wurtzite GaN (P63mc) by DFT-r2SCAN => mean sound velocity (Debye average) 4.79 km/s, max. P-wave velocity VP over all directions 8.09 km/s, slowest speed of sound in any crystal direction 4.00 km/s, polycrystalline acoustic impedance 46.2 MRayl, Cahill–Watson–Pohl κL,min at T = 300 K 1.38 W/m-K; vs measured: mean speed of sound 4.939 km/s (single crystal, average of measured single-crystal elastic constants)